r2SCAN run on hexagonal EuNbVB₆ [P6mm] finished: bulk modulus = 221 GPa
PBEsol run on orthorhombic ScZrP [Pnma], wavelength: 633, thickness: 10 finished: b* (yellowness/blueness) = 4, chroma = 5, α_sol (flat surface) = 46 %, visible light transmittance of a film 10 nm thick = 30 %, spectral width of the hyperbolic region = 0.00 eV, polarization contrast in reflectance at 633 nm = 4 points
r2SCAN run on germanium containing 10^20.21 gallium atoms per cm³ and grown at 800 °C finished: log₁₀ of the hole density in cm⁻³ = 20.21
PET-MAD-S 1.6 (machine-learned potential) run on orthorhombic MoTiGe₂Si₂ [F222] finished: atomic volume = 14.4 Å^3/atom
r2SCAN run on trigonal RbKCN₂ [P3̄m1] finished: ρ_calc = 2.28 g/cm^3, energy relative to competing phases = 73 meV per atom, crystal binding energy relative to isolated atoms = 4.26 eV per atom
r2SCAN+rVV10 run on triclinic ZrSiS₄ (001) surface [P1̄] finished: surface energy γ = 0.13 J m-2
r2SCAN+rVV10 run on rock-salt yttrium monoselenide finished: ΔHf = -2.05 eV per atom
rev-vdW-DF2 run on LiHCl2 [P63/mmc] finished: ΔHf = -1.08 eV per atom
r2SCAN run on cubic Au₂GaAl₃ [Pn3̄m] finished: total magnetic moment per atom = 0.00 μB/atom
PBEsol run on trigonal VZr₂CN₂ [P3m1] finished: ρ_calc = 6.947 g/cm^3, mean nearest-neighbor separation = 2.186 Å, lattice constant a = 3.161 Å, lattice parameter c = 7.552 Å, mean distance between the vanadium site and the 6 closest atoms = 2.143 Å
PBEsol run on scheelite-type calcium molybdenum oxide [I4₁/a] finished: C33 = 126.8 GPa, C44 = 32.93 GPa, Poisson's ratio (Hill) = 0.306, polycrystalline longitudinal sound velocity = 5.500 km s⁻¹, polycrystalline shear wave velocity = 2.907 km s⁻¹, Debye temperature (elastic) = 413.7 K; vs experiment: C33 = 126.5 GPa (single crystal), C44 = 36.9 GPa (tetragonal 4/m, single crystal), Poisson's ratio = 0.291 (293 K, Hill average from single-crystal elastic constants), longitudinal speed of sound = 5.634 km/s (293 K, Hill average from single-crystal elastic constants), transverse speed of sound = 3.066 km/s (tetragonal, single crystal, 298 K, Hill average of single-crystal constants, adiabatic, ultrasonic pulse), Debye temperature = 432.8 K (298 K, from elastic constants, Hill average from single-crystal elastic constants, ultrasonic pulse)
AM05 run on cubic Fe₃Co [Pm3̄m] (remark: doubtful) finished: Fermi velocity averaged over the Fermi surface = 2.378 10⁵ m/s
PBEsol run on Zr2CB [P-3m1], on the lattice of Zr2CN finished: e-ph resistivity at room temperature (I ∥ ab) = 30.74 μΩ·cm, c-axis electron-phonon resistivity at room temperature = 11.92 μΩ·cm, λep = 0.453, electron mean free path (EMFP) at room temperature = 5.894 nm
the study of a defect (r2SCAN+rVV10, against HSE06's band edges) run on rhombohedral SrHgO₂ [R3̄m], H interstitial defect (Hᵢ) finished: defect formation energy at mid-gap under the most favorable growth conditions = 1.27 eV
HSE06 run on rhombohedral SbIO₆ [R3] finished: calculated band gap = 3.95 eV
r2SCAN run on cubic NaGe₃ [Pm3̄m] (remark: without LO-TO splitting) finished: top zone-centre optical mode = 229 cm^-1
r2SCAN run on Heusler Ru2TiSn [Fm-3m] finished: atomic volume = 15.3 Å^3/atom
bond-order (force field) run on wurtzite GaAs [P63mc] (remark: without LO-TO splitting) finished: top zone-centre optical mode = 309 cm^-1; vs experiment: GaAs (P63mc): highest zone-centre phonon = 267 cm⁻¹ (nanostructure, Raman scattering at room temperature)
r2SCAN run on Ac2MgGeO6 [Fm-3m] finished: atomic volume = 12.2 Å^3/atom
PET-OMAD, quasi-harmonic to first order (on a structure that the potential relaxed and DFT didn't) run on ZnSiAs2 [P-4m2] finished: average linear thermal expansion coefficient at room temperature (machine-learning potential) = 4.5 ppm/K, average coefficient of linear thermal expansion between 300 and 1000 K from a machine-learned interatomic potential = 5.2 ppm/K, Grüneisen γ (300 K, ML potential) = 0.55, a-axis CTE at room temperature (MLIP) = 6.7 ppm/K, linear thermal expansion coefficient along the b axis at room temperature from a machine-learned potential = 6.7 ppm/K, MLIP-predicted c-axis CTE at room temperature = 0.1 ppm/K
LDA run on tetragonal GaBAs₂ [P4̄m2], -1.2% uniaxial strain along [110] finished: E_strained − E_unstrained = 1.042 meV per atom, tension-positive uniaxial stress = -1.471 GPa
PBEsol run on fluorite-type lanthanum dihydride [Fm3̄m], +1% biaxial strain in the (001) plane finished: in-plane ρλ product = 17.18 10⁻¹⁶ Ω m², c-axis resistivity scaling figure of merit (ρ0λ) = 16.37 10⁻¹⁶ Ω m², E_strained − E_unstrained = 0.791 meV per atom, mean in-plane stress σ∥ (positive = tensile) = 0.858 GPa
PBE run on monoclinic Cs₂NaLaI₆ [P2₁/c] finished: total magnetic moment per atom = 0.00 μB/atom
HSE06 run on cubic BZO finished: calculated smallest valence-to-conduction band separation at the same k-point = 4.97 eV; vs experiment: smallest direct gap = 4.89 eV (cubic perovskite, UV-visible transmittance)